First-principles data

r2SCAN+rVV10 run on CsCl-type lanthanum monoantimonide in Pm-3m finished: density ρ = 7.02 g/cm^3, energy of cohesion = 4.73 eV/atom, DOS at the Fermi level = 0.481 per eV per atom [observed: LaSb (Fm-3m): cohesive energy = 913 kJ/mol (heats of formation)]
r2SCAN+rVV10 run on RbCuHfTe3 in P21/m finished: density ρ = 6.38 g/cm^3, energy of cohesion = 4.10 eV/atom
r2SCAN, of the electrons alone, at long wavelengths run on NaPaO3 in R3c finished: optical birefringence = 0.027, RI = 2.040
DFT-r2SCAN run on CsZn4P3 in P4/mmm finished: r2SCAN electronic dielectric constant = 8.66
DFT-r2SCAN run on pyrite-type silicon diarsenide in Pa-3 finished: density ρ = 5.32 g/cm^3, energy relative to the most stable decomposition products = 146 meV/atom, energy of cohesion = 3.44 eV/atom, DOS at the Fermi level = 0.15 per eV per atom [observed: SiAs2 (Pbam): density = 4.3 g/cm³]
G₀W₀@r2SCAN, before the exciton run on aluminium orthophosphate in C2 finished: calculated G0W0 band gap without excitonic effects = 9.65 eV
DFT-r2SCAN run on InTeI in P21/c finished: conduction-band effective mass = 0.61 m₀
DFT-PBE run on Ba2NCl in R-3m finished: density ρ = 4.77 g/cm^3, energy relative to the most stable decomposition products = -78 meV/atom, energy of cohesion = 3.97 eV/atom
rev-vdW-DF2 run on GeOF2 in C2/c finished: formation enthalpy = -2.07 eV/atom
DFT-r2SCAN run on LaPdSn in P63/mmc finished: density ρ = 7.79 g/cm^3, energy of cohesion = 4.68 eV/atom, DOS at the Fermi level = 0.826 per eV per atom
DFT-PBEsol run on layered lithium cobalt dioxide, (0001) plane strained biaxially by -1.2% finished: lattice parameter a = 2.781 Å, lattice parameter c = 13.91 Å, density ρ = 5.231 g/cm^3, mean nearest-neighbour (NN) spacing = 1.942 Å, shortest Co nearest-neighbour distance = 1.899 Å, maximum distance from Co to its first-shell neighbors = 1.899 Å [observed: unstrained LiCoO2 (layered rhombohedral R-3m): a = 2.815, c = 14.049 Å (powder, 300 K, hexagonal setting, X-ray diffraction); unstrained LiCoO2 (layered rhombohedral, R-3m): density = 5.05 g/cm³]
DFT-r2SCAN run on hexagonal tungsten monocarbide in P-6m2 finished: DOS within ~0.2 eV of EF = 0.134 states/eV per atom
DFT-r2SCAN run on TiCrB in P-62m finished: density ρ = 5.51 g/cm^3, energy relative to the most stable decomposition products = 157 meV/atom, energy of cohesion = 5.23 eV/atom, DOS at the Fermi level = 0.57 per eV per atom
an optimally tuned hybrid (PBE-based) run on CdSiTeO6 in P312 finished: tuned short-range exact-exchange mixing parameter = 28.1 %, Wannier function spread (tuning orbital) = 0.84 Å²
G₀W₀@r2SCAN run on Hg3TiMoO2F8 in Pc, gap: G0W0, wavelength: 589, thickness: 500 finished: calculated Eg (G0W0, target gap for shifting the spectrum) = 4.69 eV
optB86b-vdW run on Ge2Si in I41/amd, (001) plane strained biaxially by +3% finished: calculated bandgap energy = 0.17 eV
r2SCAN+rVV10 run on plumbous iodide in Pnma finished: calculated bandgap energy = 2.67 eV [observed: PbI2 (hexagonal, P-3m1): band gap = 2.3 eV (300 K, direct)]
DFT (LDA) run on rock-salt baria in Fm-3m finished: volume = 20.3 A^3/atom
DFT-HSE06 run on zinc-blende cadmium monosulfide in F-43m, external pressure of 4 GPa finished: calculated bandgap energy = 2.01 eV [observed: CdS (sphalerite, F-43m) at ambient pressure: band gap = 2.42 eV (298 K)]
MACE-MPA-0 (machine-learned potential) run on TiVC2 in P4/mmm finished: Hill-averaged shear modulus GH = 195.4 GPa, polycrystalline Young's modulus (Hill) = 485.5 GPa, elastic stiffness coefficient c11 = 570.5 GPa, elastic stiffness coefficient c12 = 240.0 GPa, elastic stiffness coefficient c13 = 133.8 GPa, elastic stiffness coefficient c33 = 671.9 GPa
EAM (force field) run on B2 cobalt monoaluminide in Pm-3m, [110] axis strained uniaxially by +2.25% finished: lowest ω_opt(Γ) (< 0 if imaginary) = 340.5 cm^-1
phonons alone in PBEsol, with the spins held in order, at 300 K run on Co2MnSn in Fm-3m finished: ρph(300 K) = 8.07 μΩ cm
DFT-r2SCAN run on Lu2SnC MAX phase finished: density ρ = 9.73 g/cm^3, energy relative to the most stable decomposition products = -55 meV/atom, energy of cohesion = 5.60 eV/atom, DOS at the Fermi level = 0.29 per eV per atom
DFT-PBEsol run on ScAlGaN3 in P3m1 (remark: without LO-TO splitting) finished: highest optical phonon frequency at Γ = 701 cm^-1
DFT-r2SCAN run on IrBe2Al in Fm-3m finished: bulk elastic modulus = 189 GPa
DFT-PBE run on ZrVC2 in R3m finished: DOS within ~0.2 eV of EF = 0.615 states/eV per atom, average Fermi velocity = 2.636 10⁵ m/s
DFT-r2SCAN run on Cs5LiMgPb2 in I-4m2 finished: density ρ = 3.29 g/cm^3, energy of cohesion = 1.51 eV/atom
DFT-r2SCAN run on LiTiAs in Pnma finished: highest zone-centre vibrational wavenumber excluding the longitudinal-optical (LO) shift = 485 cm^-1, min. optical phonon freq. = 115 cm^-1, root-mean-square vibrational frequency = 301 cm^-1
DFT-HSE06 run on NaCaYF6 in P3 finished: total magnetic moment per atom = 0.00 Bohr magnetons per atom
DFT-PBE run on LaSnAlTiO6 in F-43m (remark: doubtful) finished: conduction-band effective mass = 1.50 m₀
DFT-HSE06 run on K2NbO3(OH) in P21 finished: calculated minimum direct band gap = 4.14 eV
a learned potential, harmonic, on a structure that the potential relaxed and DFT didn't run on Na3VO4 in P-43n finished: MLIP-predicted lowest ω_opt(Γ) (< 0 if imaginary) = -49 cm^-1, highest Γ-point phonon frequency without LO-TO splitting (machine-learning potential) = 848 cm^-1, lowest cell-doubling zone-boundary phonon frequency (MLIP, imaginary modes shown as negative) = 21 cm^-1, imaginary soft-mode frequency from an ML potential (most negative value, 0 if none) = -49 cm^-1, highest phonon frequency from a machine-learned interatomic potential = 903 cm^-1